{"compound": "Mn₃SbO₈", "space_group": "P6₃mc, #186", "method": "r²SCAN+U", "log moment slope with log volume": 0.47, "hydrostatic bulk modulus [GPa]": 137}
{"compound": "Mg₂RuPtIn₂", "space_group": "P4₂/nnm, #134", "method": "r²SCAN", "shear modulus [GPa]": 52, "Young's modulus [GPa]": 133}
{"compound": "Ir3Te4", "space_group": "R-3m", "system": "-0.8% biaxial strain in the (11-20) plane", "method": "v2-sregTM", "density of states within about 0.2 eV of the Fermi level [states/eV per atom]": 0.901}
{"compound": "Sc₆Ni₅Ge", "space_group": "Immm, #71", "method": "r²SCAN", "unscreened plasma energy of free electrons [eV]": 4.60, "least unscreened plasma energy over polarisations [eV]": 4.28, "lowest plasmon [eV]": 13.85, "sunlight absorbed by an opaque piece [%]": 44, "daylight through a 10 nm film [%]": 43, "width of hyperbolic range [eV]": 0.00}
{"compound": "Li₂AlBO₄", "space_group": "I4̄, #82", "method": "TASK", "theoretical excess of the least direct gap over the band gap in TASK [eV]": 0.29}
{"compound": "magnesium metagermanate ilmenite", "method": "PBEsol, with the gap widened to HSE06's", "electronic permittivity with the gap widened to HSE06's": 3.4, "static permittivity with the gap widened to HSE06's": 11.4}
{"compound": "BaCoN₃", "space_group": "C2/m, #12", "method": "r²SCAN", "elastic constant (C44) [GPa]": 6.9, "elastic constant (C55) [GPa]": 14.2, "elastic constant (C66) [GPa]": 6.2, "elastic constant (C15) [GPa]": -2.9, "elastic constant (C25) [GPa]": -1.1, "elastic constant (C35) [GPa]": 2.9}
{"compound": "brownmillerite-type C2A", "method": "r²SCAN", "energy of formation [eV per atom]": -3.32, "experiment": "Ca2Al2O5 (phase not stated): formation enthalpy = -707 kcal/mol, or -3.41 eV/atom (298 K)"}
{"compound": "Ba₂SrS₃", "space_group": "P3̄m1, #164", "method": "PBEsol", "static permittivity": 13.6}
{"compound": "HfZrO4", "space_group": "P-4m2", "system": "at 5 GPa", "method": "HSE06+BSE", "binding energy of the lowest direct exciton [eV]": 0.408, "energy of the lowest bright exciton [eV]": 5.372, "refractive index at 589 nm with excitons": 2.333}
{"compound": "LiZn₂InTe₄", "space_group": "Cmcm, #63", "method": "r²SCAN", "energy of formation [eV per atom]": -0.62}
{"compound": "CaAgGa₂Al₂", "space_group": "P3̄m1, #164", "method": "r²SCAN", "permittivity at 633 nm (ε1)": 2.2, "permittivity at 633 nm (ε2)": 29}
{"compound": "BaZn₂(AsO₄)₂", "space_group": "R3̄, #148", "system": "at 300 kelvin", "method": "r²SCAN", "lattice thermal conductivity [W/(m K)]": 2.3, "isotopically pure lattice thermal conductivity [W/(m K)]": 2.3, "lattice thermal conductivity in 100 nm grains [W/(m K)]": 1.9, "lattice thermal diffusivity [mm²/s]": 0.94, "isochoric heat capacity [MJ/(m³ K)]": 2.41, "heat capacity weighted anharmonic linewidth percent of frequency": 3.3}
{"compound": "Sc₂FeAu", "space_group": "P4/mmm, #123", "method": "r²SCAN", "Curie temperature [K]": 881, "mean field temperature [K]": 1180, "Curie Weiss temperature [K]": 1180}
{"compound": "ordered Mg₀.₅Hg₀.₅Se", "space_group": "P4̄m2, #115", "system": "missing Hg atom (v(Hg))", "method": "r²SCAN+rVV10 with HSE06 band edges", "remark": "further charges may be stable", "unpaired electrons (charge +2)": 0.00, "unpaired electrons (charge 0)": 0.00, "unpaired electrons (charge -1)": 1, "unpaired electrons (charge -2)": 0.00}
{"compound": "LaRhZn2", "space_group": "Pmmn", "method": "r²SCAN", "electrons per atom (filled shells, Zn 3d)": 10, "band centre from the Fermi level (filled shells, Zn 3d) [eV]": -7.45}
{"compound": "LiGdO₂", "space_group": "Pnma, #62", "method": "r²SCAN", "net moment [μB per atom]": 0.00}
{"compound": "YAsS", "space_group": "Pnma, #62", "method": "r²SCAN", "shear modulus [GPa]": 59.8, "Young's modulus [GPa]": 146, "Poisson ratio": 0.22, "density [g/cm³]": 5.21, "hydrostatic bulk modulus [GPa]": 87.7, "universal anisotropy index": 0.42}
{"compound": "Cs₂RbTlCl₄", "space_group": "I4/mmm, #139", "system": "under uniaxial strain of -1% in the [001] direction", "method": "r²SCAN", "lowest optical phonon at the zone centre (negative if imaginary) [cm⁻¹]": -52.54}
{"compound": "LiLa4CuO8", "space_group": "Cmmm", "system": "(131) surface, ending in half a plane of O over 2 La, from the bulk band edges", "method": "HSE06", "surface electron affinity [eV]": 3.95}
{"compound": "lead chloride fluoride (PbClF)", "space_group": "Pnma, #62", "method": "r²SCAN", "volume [Å³ per atom]": 21.0, "experiment": "PbClF (P4/nmm): volume = 20.31 Å³/atom (diffraction)"}
{"compound": "palladium diselenide (PdSe₂)", "space_group": "Pbcn, #60", "method": "r²SCAN", "permittivity at 633 nm (ε1)": -3.4, "permittivity at 633 nm (ε2)": 14}
{"compound": "Rb₃NaHg₂H₈", "space_group": "P3̄m1, #164", "method": "r²SCAN", "energy of formation [eV per atom]": -0.16}
{"compound": "GaAlSb2", "space_group": "P-4m2", "method": "r²SCAN+rVV10", "thermal expansion at 300 K (a) [ppm/K]": 5.3, "thermal expansion at 300 K (b) [ppm/K]": 5.3, "thermal expansion at 300 K (c) [ppm/K]": 5.5}